First-principles data

Within DFT-HSE06, SrZnO2 (Pnma) (under 8 GPa) is found to have an a-axis lattice constant of 5.673 Å, a b of 3.277 Å, a lattice constant c of 11.02 Å, a ρ_calc of 6.001 g/cm^3, an average nearest-neighbor distance of 2.078 Å and a min. Zn–1NN distance of 1.927 Å. In experiments on SrZnO2 (Pnma), a = 5.84, b = 3.35, c = 11.37 Å (diffraction, on the paper's own axes).
Within DD-RSH-CAM with spin-orbit coupling, Sr2Sb2O7 weberite is found to have a calculated energy by which the lowest direct gap exceeds the band gap with the DD-RSH-CAM functional of 0.33 eV.
In3GaPSb3 (11-20) (R3m) (film 4.4 angstroms in thickness) was studied in DFT-r2SCAN, where its surface formation energy equals 0.39 J/m².
Within DFT-r2SCAN, P interstitial migration in 3C-SiC (triply positive) (remark: In r2SCAN a form with the displaced host atom further from the guest, or the host further rearranged, lies up to 0.5 eV below the lowest compact form) is found to have a 3D migration barrier of 1.73 eV.
Within DFT-r2SCAN, DyRh2Si2 (I4/mmm) is found to have a maximum phonon energy of 56 meV.
Within DFT-r2SCAN, Mn2GaGe (I4mm) is found to have a mean ε2 over 800–2500 nm (interband only, no Drude term) of 32.
Ca2AuO2Cl (R-3m) (under biaxial strain of +2% in the (0001) plane) was studied in rSCAN, where its ΔE vs. the undeformed cell equals 5.652 meV/atom and its ⟨σ∥⟩ (tension positive) equals 2.455 GPa.
Within r2SCAN+U, CaMnO3 (Cmcm) is found to have an a-axis electron effective mass of 0.36 mₑ, a conduction-band effective mass along c of 1.5 mₑ and a conduction-band effective mass along b of 1.6 mₑ.
Cu2PtSe4 (Imma) was studied in DFT-r2SCAN, where its bare Drude plasma energy equals 2.52 eV, its minimum Drude plasma frequency over polarization directions equals 1.98 eV, its position of the lowest plasmon resonance equals 19.54 eV, its percentage of solar radiation absorbed by an opaque slab equals 52 %, its T_vis of a 10 nm film equals 29 % and its spectral width of the hyperbolic regime equals 0.00 eV.
Holes in DyCuSn (P6_3/mmc) was studied in DFT-HSE06, where its Seebeck coefficient (1e+18 cm⁻³ doping, 900 K) equals -10 uV/K, its Seebeck coefficient (1e+19 cm⁻³ doping, 900 K) equals -10 uV/K, its Seebeck coefficient (1e+20 cm⁻³ doping, 900 K) equals -10 uV/K and its Seebeck coefficient (1e+21 cm⁻³ doping, 900 K) equals -10 uV/K.
Within DFT-r2SCAN, La3Ir4Ge4 (Immm) is found to have an ε2 at 3 eV excluding the intraband (Drude) term of 14 and an ε2 at 5 eV excluding the intraband (Drude) term of 9.5.
RhCu2Au (P4/mmm) was studied in DFT-r2SCAN, where its spectral reflectance R(λ) at 450 nm equals 60 %, its spectral reflectance R(λ) at 550 nm equals 65 %, its spectral reflectance R(λ) at 633 nm equals 65 % and its spectral reflectance R(λ) at 650 nm equals 66 %.